First-principles data

Formula & Symmetry & System & Functional & Result & lab value \\
\hline
hexagonal MoB2 & P6_3/mmc, no. 194 & - & GGA-PBEsol & formation enthalpy -0.37 eV/atom & MoB2 (hexagonal, P6/mmm): formation enthalpy -96.2 kJ/mol (298 K) \\
orthorhombic Na2PdSe2 & Cmc2_1, no. 36 & - & r2SCAN+rVV10 & density ρ 4.68 g cm⁻³; E_compound − E_competing phases -31 meV per atom; cohesive energy of the solid 3.36 eV/atom & - \\
rhombohedral GaAlPSb & R3m, no. 160 & (11-20) surface plane, 8.3-Å-thick slab & r2SCAN meta-GGA & CBM depth below vacuum 4.02 eV & - \\
tetragonal TlPbSe2 & P4/mmm, no. 123 & - & GGA-PBEsol & formation enthalpy -0.38 eV/atom & - \\
CaBe2As2 & P-3m1 & - & G0W0@r2SCAN & minimum over k of Ec(k) − Ev(k) in r2SCAN-based G0W0 2.62 eV; ΔEg (direct minus fundamental, G0W0 from r²SCAN) 0.91 eV & - \\
Ga-I & - & pressure: 10 GPa & MACE-MPA-0 (machine-learned potential) & softest optical mode frequency at q = 0 (negative if unstable) 82.17 cm⁻¹ & - \\
antiperovskite La3InN & - & - & r2SCAN meta-GGA & minimum over directions of the r2SCAN phonon-limited resistivity ρ at 300 K 40.21 μΩ cm; resistivity ratio of the least conductive to the most conductive direction at the r2SCAN level 1; Ziman resistivity ρe-ph at T = 77 K (r²SCAN) 6.86 μΩ cm; phonon-limited (1/ρ)(dρ/dT) at T = 300 K from r2SCAN 0.365 % per K; Drude mean free time of electrons at 300 K from the r2SCAN functional 12.8 fs; plasma energy ħω_p (r2SCAN) 3.08 eV & - \\
hexagonal TaTiCo6 & P-6m2, no. 187 & - & PET-OMat-S (machine-learned potential) & cell volume per atom 11.8 A^3/atom & - \\
α-Fe2O3 & - & - & r2SCAN meta-GGA & site magnetic moment (max.) 3.70 μ_B; saturation magnetization 0.00 T; ferromagnetic stabilization energy relative to the lowest competing magnetic order -397.9 meV per magnetic atom & ordered moment 4.6 μB (for Fe), saturation magnetisation 0.00276 T (hematite, weak net moment of antiferromagnet) \\
LaB6 & Pm-3m & - & PET-MAD, Reuss's bound at 300 K (on a structure that the potential relaxed and DFT didn't) & KR (300 K, MLIP) 131 GPa & bulk modulus 163.2 GPa (single crystal, 300 K, derived from measured elastic constants, sound velocity) \\
monoclinic TiTaS4 & P2/m, no. 10 & - & r2SCAN+rVV10 & density ρ 5.10 g cm⁻³; E_compound − E_competing phases -6 meV per atom; cohesive energy of the solid 5.63 eV/atom; DOS at the Fermi level 0.37 per eV per atom & - \\
tetragonal TiAg2Al & P4mm, no. 99 & in the unit cell of TiCu2Al & r2SCAN meta-GGA & density of states N(E) averaged over approximately EF ± 0.2 eV 0.542 states/eV per atom; average electron speed at the Fermi level 4.462 10⁵ m/s & - \\